tetragonal Sr2Ca2In2N (I41/amd) was studied in DFT-r2SCAN, where its principal component of the electric field gradient at the nitrogen site equals -1.50 ×10²¹ V/m², its η of the EFG at N equals 0.00, its unsigned quadrupole coupling constant (QCC) of N equals 0.741 MHz and its highest ν_NQR(N) equals 0.556 MHz. Within GFN1-xTB (tight binding), zinc-blende GaN (F-43m) (at 4 GPa) is found to have a mean atomic volume of 12.4 Å³/atom. In experiments on GaN (P63mc) at ambient pressure, the volume is 11.52 Å³/atom (diffraction). A two-dimensional crystal of ordered W0.8Mo0.2S1.2Te0.8 was studied in DFT (LDA) (remark: doubtful), where its ionization potential (IP) equals 5.16 eV. Within DFT-r2SCAN, cubic YAgAuAl (F-43m) is found to have a shear modulus of elasticity of 14.0 GPa, a tensile modulus of 40.3 GPa, a Poisson's ratio of 0.43, a mass density of 8.94 g/cm3, a bulk modulus B of 102 GPa and a universal anisotropic index of 0.14. Within DFT-r2SCAN, antiperovskite tetramanganese nitride (Pm-3m) (ε_[001] = +1%, uniaxial) (remark: without LO-TO splitting) is found to have a top zone-centre optical mode of 577 cm⁻¹. Within HSE06 with spin–orbit coupling, tetragonal Ca4Sb2S (I-42d) is found to have a Seebeck coefficient S of the undoped material at 900 K of 416 μV K⁻¹. Within PBEsol+D3(BJ), orthorhombic LaSO (Cmce) (biaxial ε_∥ = -2.4%, (010) plane) is found to have a theoretical energy band gap of 1.39 eV. As measured, unstrained LaSO (Cmce) has a band gap of 2.56 eV (powder, diffuse reflectance). A neutral Zr-on-Hf antisite defect (site 2 of 4) in a sheet of ordered Hf0.8Zr0.2Se1.6Te0.4 (supercell of 30 atoms) was studied in DFT-PBEsol (remark: doubtful: the cell may not be fully relaxed), where its CBM depth below vacuum equals 5.03 eV. Within DFT-PBEsol, monoclinic RbScGeBr2Cl4 (C2) is found to have a mean atomic volume of 32.1 Å³/atom. Within optB88-vdW, tetragonal CsPb2Br5 is found to have a mean atomic volume of 34.0 Å³/atom. Within DFT-r2SCAN, tetragonal Ca2ScNi7P3 (I-4m2) is found to have a principal component of the electric field gradient at the calcium site of 1.15 ×10²¹ V/m², a η of the EFG at Ca of 0.01, an unsigned quadrupole coupling constant (QCC) of Ca of 1.13 MHz, a highest ν_NQR(Ca) of 0.243 MHz, a principal component of the electric field gradient at the scandium site of 1.24 ×10²¹ V/m² and a η of the EFG at Sc of 0.00. Within DFT-HSE06, tetragonal CaLa2GeN (P4/mmm) (fixed CaLa2SnN cell) is found to have a lowest zone-centre optic mode frequency (negative when imaginary) of 62.74 cm⁻¹.